DFT results

| Crystal | Symmetry | System | Theory | Remark | Result | experiment |
|---|---|---|---|---|---|---|
| Cu2B2SeS3 | C2 | vacant copper site | r2SCAN with HSE06 band edges | - | acceptor ionization energy (0/−) 0.09 eV; (0/−) charge transition level below the CBM 2.48 eV | - |
| PbSnSSe | R3m | - | r²SCAN | - | softest optical mode frequency at q = 0 (negative if unstable) -42.16 1/cm | - |
| (10-10) Pt2Si3 surface | P6_3/mmc | 10.1-Å-thick slab | PBEsol | - | WF 4.93 eV | - |
| wurtzite gallium(III) phosphide | - | temperature: 300, bands: hse06, carriers: holes, doping: 19 | derived from HSE06 and from r2SCAN's bands fitted to HSE06's (with spin-orbit coupling) | - | computed band gap with SOC 2.14 eV | GaP (P63mc): band gap 2.19 eV (nanostructure, film, 10 K, photoluminescence excitation) |
| Pnma MoO3(100) on R-3m Ba3As2O8(01-12) | - | - | r2SCAN+rVV10 | - | work per unit area to separate the interface into two free surfaces 0.345 J m⁻²; smallest cross-interface atomic separation 2.59 angstrom; interfacial dipole 0.969 eV | - |
| FeF3 (iron trifluoride) | Fd-3m | - | HSE06 | - | computed direct gap E_g^dir 4.88 eV | - |
| Zr3PdPt2In2Ga | Amm2 | - | r²SCAN | - | partial DOS of Ga 4p states at E_F per eV and Ga atom 0.11 | - |
| V2FeCoIr2Al2 | P-4m2 | - | r²SCAN | - | 3d orbital population per V atom (occupied states) 3.8; band center ε_3d − E_F of occupied V states -2.77 eV; 3d orbital population per Fe atom (occupied states) 6.8; band center ε_3d − E_F of occupied Fe states -2.41 eV; 3d orbital population per Co atom (occupied states) 7.8; band center ε_3d − E_F of occupied Co states -2.56 eV | - |
| tetragonal silicon disulfide | - | - | r2SCAN+rVV10 | - | K_0 33 GPa | - |
| La5ZnPb3 | P63/mcm | - | r²SCAN | - | elastic constant C11 85.5 GPa; elastic constant C12 48.4 GPa; elastic constant C13 26.9 GPa; elastic constant C33 68.5 GPa; elastic constant C44 21.2 GPa | - |
| Al0.55Hf0.45O0.757N0.645 glass | - | - | r2SCAN+rVV10 | a learned potential made the glass; this method failed its lab check; its conductivities tend to be low | Allen-Feldman thermal conductivity at 300 K 0.834 W/mK; α(300 K) 0.346 mm²/s | - |
| (132) Rh6CuGa5 surface | Cmmm | - | r²SCAN | - | surface formation energy 1.74 J m⁻² | - |
| YSc5N6 | C2/m | - | r²SCAN | - | K_0 203 GPa | - |
| ZnSnAsP | I2_12_12_1 | - | r²SCAN | - | K_0 68 GPa | - |
| Cu2SiS3 | Cmc2_1 | - | HSE06+D3 | - | computed direct gap E_g^dir 2.75 eV; D_calc 4.08 g/cm3; formation energy with respect to competing phases -32 meV atom⁻¹ | density 3.81 g/cm³ (high-temperature form); Cu2SiS3 (Cc): band gap 2.56 eV (powder) |
| SrCa2SbN | P4/mmm | holes in the valence band | r2SCAN with spin–orbit coupling | The undoped crystal's own electrons and holes change the coefficient by 10 μV/K or more up to 10¹⁸ per cm³ at 600 K and up to 10¹⁹ at 900 K, and the second set's often at heavier doping and lower temperature too. Those values hang on the gap, and on giving electrons and holes the same relaxation time. r2SCAN usually makes a gap too narrow. HSE06 gives these bands a gap of 0.87 eV | peak relaxation-time-normalized power factor at 300 K 3.5 ×10¹⁰ W/(m K² s); peak relaxation-time-normalized power factor at 600 K 13 ×10¹⁰ W/(m K² s); peak relaxation-time-normalized power factor at 900 K 28 ×10¹⁰ W/(m K² s) | - |